{"compound": "Sr2SnO4", "space_group": "#138", "method": "HSE06", "calculated direct gap E_g^dir [eV]": 4.57, "bandgap calculated with spin–orbit coupling (SOC) [eV]": 4.57, "expt.": "Sr2SnO4 (Cmce): optical gap 4.6 eV (roughly, at an unstated temperature, by optical absorption)"}
{"compound": "Hf3O3N2", "space_group": "Cmcm", "method": "HSE06+D3", "calculated direct gap E_g^dir [eV]": 4.77, "theoretical density [g/cm3]": 9.25, "energy above the lowest-energy combination of other phases [meV atom⁻¹]": 39}
{"compound": "RbNiH3", "space_group": "#194", "method": "HSE06", "calculated direct gap E_g^dir [eV]": 2.93}
{"compound": "Ba2PoO", "space_group": "#129", "method": "r²SCAN+rVV10", "calculated direct gap E_g^dir [eV]": 1.97, "bandgap calculated with spin–orbit coupling (SOC) [eV]": 1.40}